Calculations on Li2MgNbO2F3 (#44) (temperature: 300) with r2SCAN yield a κL,c(300 K) from DFT (r2SCAN) + phonon BTE of 4.87 W/(m·K).

Calculations on Pt4AsS7 (#10) (temperature: 300) with r2SCAN yield a κL,c(300 K) from DFT (r2SCAN) + phonon BTE of 7.55 W/(m·K).

Experimentally, WS2 (P63/mmc) has a thermal conductivity of 1.7 W/(m K) (along c, 295 K). With r²SCAN+rVV10, we obtain for 2H-WS2 (temperature: 300) a κL,c(300 K) from DFT (r2SCAN) + phonon BTE of 1.91 W/(m·K) and a ΔκL/κL from natural to isotopically pure composition (r2SCAN+vdW, 300 K) of 32.9 %.

Calculations on zinc-blende MgS (temperature: 300) with r²SCAN+rVV10 yield a κL,c(300 K) from DFT (r2SCAN) + phonon BTE of 42.00 W/(m·K).

Calculations on Pb2O3 (#62) (temperature: 300) with r2SCAN yield a κL,c(300 K) from DFT (r2SCAN) + phonon BTE of 1.30 W/(m·K).

Experimentally, ScBO3 (R-3c) has a thermal conductivity of 23 W/(m K) (along c, 300 K, absolute steady-state longitudinal heat flow). With r2SCAN, we obtain for calcite-type ScBO3 (R-3c) (temperature: 300) a κL,c(300 K) from DFT (r2SCAN) + phonon BTE of 17.15 W/(m·K).